HSE run on Y4N2BrCl5 (space group Cm, monoclinic) finished: calculated band gap = 3.14 eV
HSE run on cubic dizirconium carbide, (001)-oriented surface, 7.0 Å film finished: calculated band gap = 0.00 eV
HSE run on SrSbS2I (space group P21/m, monoclinic) finished: calculated band gap = 2.43 eV
r²SCAN run on bismuth oxyselenide (space group I4/mmm, tetragonal) finished: calculated band gap = 0.83 eV
HSE run on Na2CdAcF8 (space group Pmmm, orthorhombic) finished: calculated band gap = 0.00 eV
vdW-DF3-opt1 run on WPt4Ir3 (space group I4/mmm, tetragonal) finished: calculated band gap = 0.00 eV
an optimally tuned hybrid with spin-orbit coupling run on Be5Te4S (space group C2) finished: calculated band gap = 2.87 eV
RS-DDH run on MgGa2GeN4 (space group I-42m, tetragonal), -1.5% uniaxial strain along [001], other dimensions held finished: calculated band gap = 3.83 eV
HSE run on BaTiGe2O7 (space group C2, monoclinic) finished: calculated band gap = 4.55 eV
HSE run on Rb7BiO2 (space group Cmmm, orthorhombic) finished: calculated band gap = 0.17 eV
HSE run on rosenhahnite (Ca3Si3O8(OH)2) finished: calculated band gap = 6.63 eV
r2SCAN+rVV10 run on CsLiHg2Br6 (space group R-3, rhombohedral) finished: calculated band gap = 2.52 eV
HSE06+D3(BJ) run on Hf3SnS5Se3 (space group P3m1, trigonal) finished: calculated band gap = 1.21 eV
HSEsol run on Hf2Nb3Pt (space group R-3m, rhombohedral) finished: calculated band gap = 0.00 eV
PBE+U run on zircon-type holmium orthovanadate (remark: 4f levels left out) finished: calculated band gap = 2.97 eV; vs observed: band gap 3.79 eV (optical absorption)
TM run on PdGa (space group P213, cubic) finished: calculated band gap = 0.00 eV